Calculated properties

crystal & symmetry & case & method & remark & result & measured \\
\hline
InTlRb₂O₄ & P2/m, no. 10 & ε_biax = -1% in the (010) plane & DFT-r2SCAN & - & lowest optical-branch frequency at the BZ center (negative for an imaginary mode) 76.46 1/cm; average ε∞ 4.204; directionally averaged long-wavelength refractive index 2.050 & - \\
α-PbCl2-type manganese difluoride & - & - & r2SCAN+U shifted to the HSE06 gap & - & long-wavelength refractive index 1.59; high-frequency dielectric constant 2.52; optical constant n at 589 nm 1.60; Δn(λ → ∞) 0.005; birefringence at a wavelength of 589 nm 0.005; Abbe number (νd) 73 & MnF2 (P42/mnm): size of the birefringence 0.029 (at 632 nm); MnF2 (rutile, P42/mnm): refractive index 1.476 (single crystal), electronic permittivity 2.25 (single crystal, along c, infrared reflectivity) \\
GaZnAgSe₃ & Cm, no. 8 & - & DFT-r2SCAN & - & clamped-ion permittivity ε∞ computed with the r2SCAN functional 7.51 & - \\
AlGa₅In & P4/mmm, no. 123 & - & DFT-r2SCAN & - & bulk modulus B 53 GPa & - \\
SrCd2Bi2 & P-3m1 & - & DFT-PBEsol & - & bulk modulus B 38 GPa & - \\
Tm2Fe3Si5 & P4/mnc & - & DFT-r2SCAN & - & number of 5d electrons per thulium atom in filled states 2.5; occupied Tm 5d band center relative to the Fermi level -3.29 eV; number of 3d electrons per iron atom in filled states 7.1; occupied Fe 3d band center relative to the Fermi level -1.94 eV; number of 3p electrons per silicon atom in filled states 2.8; occupied Si 3p band center relative to the Fermi level -4.16 eV & - \\
Zn₄Sc₃Y & P4/mmm, no. 123 & - & DFT-r2SCAN & - & unscreened Drude plasma energy 3.97 eV; smallest eigenvalue of the unscreened plasma frequency tensor 3.45 eV; lowest plasmon energy ħω_pl 13.17 eV; total solar absorptance of an opaque surface 48 %; light transmittance τv of a 10 nm layer 29 %; hyperbolic window width 0.00 eV & - \\
Ga₃Au₂La & P6/mmm, no. 191 & - & DFT-r2SCAN & - & unscreened Drude plasma energy 6.38 eV; smallest eigenvalue of the unscreened plasma frequency tensor 6.31 eV; lowest plasmon energy ħω_pl 12.90 eV; −ε′/ε″ (633 nm) 0.46; total solar absorptance of an opaque surface 32 %; light transmittance τv of a 10 nm layer 23 % & - \\
metallic lead & Fm-3m, no. 225 & - & DFT-r2SCAN & metallic, and in good metals electrons carry most of the heat & electron thermal conductivity ke at 300 K (WF law) 40 W/mK; B/G 4.16; speed of sound (longitudinal) 2.30 km/s; transverse acoustic velocity 0.98 km/s; Debye velocity 1.11 km/s; Debye temperature TD 105 K; minimum lattice contribution to the thermal conductivity 0.24 W/mK & longitudinal speed of sound 2.16 km/s (298 K, annealed), transverse speed of sound 700 m/s (293 K), Debye temperature 88 K (fcc) \\
CuCNS & P6₃mc, no. 186 & - & DFT-HSE06 & - & calculated largest spacing between adjacent energy levels near the Fermi level 3.249 eV; calculated HOMO-LUMO energy gap ΔEHL 3.249 eV & band gap 3.6 eV \\
BaMo₂O₁₂P₂ & P2₁/c, no. 14 & temp. 600 K & DFT-r2SCAN & - & size of cubic forces relative to harmonic forces in per cent for classical thermal motion 19; % of heat-carrying phonon scattering from 4ph processes 21; percentage contribution of tunneling to thermal conductivity 35 & - \\
CuBaSO & Pmmm, no. 47 & +0.75% strain applied along the [001] axis & AM05 & - & electronic density of states near the Fermi level (within about 0.2 eV) 0.446 states/eV per atom; ⟨vF⟩ 4.138 10⁵ m/s & - \\
Mg₂CaSi₂ & I4/mmm, no. 139 & - & DFT-r2SCAN & - & shear modulus μ 35.9 GPa; Young's modulus E 89.5 GPa; transverse contraction ratio 0.24; crystal density 2.25 g/cc; modulus of hydrostatic compression 57.9 GPa; elastic anisotropy (universal index) 0.24 & - \\
Al₅CuCoLa & Imm2, no. 44 & - & DFT-r2SCAN & - & imaginary part of the interband dielectric function at 3 eV 15; imaginary part of the interband dielectric function at 5 eV 8.6 & - \\
amorphous Sn₀.₆Nb₀.₄O₁.₃₄N₀.₅₇/Si gate stack & - & - & dielectric-dependent PBE0 & a learned potential made the glass; this method failed its lab check & calculated Eg (insulator) 2.964 eV & - \\
Zn5Hg3S8 & P3m1 & - & TPSS & doubtful: it includes the strain energy of another functional's geometry & formation energy from the elements -0.48 eV per atom & - \\
ScY₅N₆ & C2/m, no. 12 & - & AMSET without the carriers' screening of phonons (r2SCAN's bands fitted to HSE06's, with spin-orbit coupling) & - & Fröhlich scattering fraction for holes in the impurity-free crystal at 900 K 98 %; thermoelectric power factor (PF) anisotropy ratio, best/worst axis, with hole doping optimized for the best axis (AMSET, T = 900 K) 1.1; peak thermoelectric power factor (PF) for holes along the most favorable axis calculated with AMSET at 900 K 21.3 μW/(cm K²); AMSET electrical conductivity at 900 K for a hole concentration of 10¹⁹ cm⁻³ 18 S/cm; μp from AMSET at 900 K and 10¹⁹ holes/cm³ 11 cm² V⁻¹ s⁻¹ & - \\
Ga₂Al₂Co₃Mn & P4/mmm, no. 123 & P4/mmm-ordered, unlike-pair fraction 25% & DFT-PBEsol & - & net spin moment 0.26 μB/atom & - \\
Al₂Ag₂TeSe₃ & C2, no. 5 & - & r2SCAN+rVV10 & - & vibrational free energy at 50 K 29 meV atom⁻¹; vibrational free energy at 100 K 23 meV atom⁻¹; vibrational free energy at 200 K -2 meV atom⁻¹; vibrational free energy at 298 K -37 meV atom⁻¹; vibrational free energy at 600 K -188 meV atom⁻¹; vibrational free energy at 1000 K -447 meV atom⁻¹ & - \\
PuCuNaS₃ & Cmcm, no. 63 & - & DFT-HSE06 & - & calculated smallest valence-to-conduction band separation at the same k-point 1.43 eV & - \\
AuSb3S & P21/m & - & r2SCAN+rVV10 & - & reflectivity at 450 nm 67 %; reflectivity at 550 nm 67 %; reflectivity at 633 nm 69 %; reflectivity at 650 nm 69 % & - \\
TlHf₂C MAX phase & - & - & HSE06 + spin-orbit coupling & - & undoped a-axis Seebeck coefficient at 300 K 2 μV K⁻¹; undoped a-axis Seebeck coefficient at 900 K 10 μV K⁻¹; undoped c-axis Seebeck coefficient at 300 K -13 μV K⁻¹; undoped c-axis Seebeck coefficient at 600 K -18 μV K⁻¹; undoped c-axis Seebeck coefficient at 900 K -23 μV K⁻¹ & - \\
Sn₃Pd₂Mg₄ & C2/m, no. 12 & - & DFT-r2SCAN & - & average volume of magnesium atoms by Bader partitioning 7.0 Å³; average volume of palladium atoms by Bader partitioning 28.4 Å³; average volume of tin atoms by Bader partitioning 33.3 Å³ & - \\
Si₂Ge₃C & Imm2, no. 44 & - & DFT-HSE06 & - & formation energy from the elements 0.33 eV per atom & - \\
HfScTe₄ & P2/m, no. 10 & - & r2SCAN+rVV10 & - & hyperbolic window width 0.00 eV; mean imaginary part of the interband dielectric function from 800 to 2500 nm 8.3 & - \\
fluorine & P6₃/m, no. 176 & P = 2 GPa & rVV10 & without LO-TO splitting & highest-frequency Γ mode without LO–TO splitting 944 1/cm & - \\
MgPuBr4 & P2/m & - & r2SCAN+rVV10 & - & CB effective mass mn* within the layers 0.44 mₑ; electron density-of-states effective mass 0.42 mₑ; electron effective density of states (Nc) at 300 K 6.8e+18 per cm³; energy separation to the next conduction band of the same spin 0.40 eV; energy offset to the CBM of the other spin channel 0.71 eV; effective mass (holes) 10 mₑ & - \\
Al₅PdSc₆ & Cmmm, no. 65 & - & DFT-r2SCAN & - & colour parameter L* 79; a* 0.00; color parameter b* 5; C* 5 & - \\
WGa₂MnO₈ & Cmmm, no. 65 & - & r2SCAN+U & - & Vzz at the Mn nucleus -6.41 ×10²¹ V/m²; ηQ(Mn) 0.28; abs(CQ) for Mn 51.1 MHz; max. NQR freq. (Mn) 15.1 MHz; Vzz at the Ga nucleus 8.16 ×10²¹ V/m²; ηQ(Ga) 0.24 & - \\
MoSrF₇ & P2₁, no. 4 & - & r2SCAN+U & - & shear modulus μ 27.9 GPa; Young's modulus E 72.3 GPa; transverse contraction ratio 0.30; crystal density 4.52 g/cc; modulus of hydrostatic compression 58.6 GPa; elastic anisotropy (universal index) 0.41 & - \\
amorphous In90Zn10 oxide & - & - & r2SCAN+rVV10 & a learned potential made the glass & harmonic phonon specific heat at 100 K 0.171 J g⁻¹ K⁻¹; harmonic phonon specific heat at 150 K 0.245 J g⁻¹ K⁻¹; harmonic phonon specific heat at 200 K 0.301 J g⁻¹ K⁻¹; harmonic phonon specific heat at 250 K 0.340 J g⁻¹ K⁻¹; harmonic phonon specific heat at 300 K 0.368 J g⁻¹ K⁻¹; harmonic phonon specific heat at 400 K 0.402 J g⁻¹ K⁻¹ & - \\
CuSi2P3 & Cc & As on Si's site, site 4a at 0.48 0.08 0.5 & r2SCAN with HSE06 band edges & - & 0–0 transition energy for hole capture starting from charge state 0 0.81 eV; structural relaxation energy after a defect of charge 0 captures a hole 0.16 eV; average vibrational quantum for hole capture by a center of charge 0 38 meV; lower-bound Huang-Rhys factor for capture of a hole by the defect with charge 0 4.1; ΔEb (classical, nonradiative hole capture, q = 0) 0.68 eV; vertical emission energy for radiative hole capture by the 0 state 0.65 eV & - \\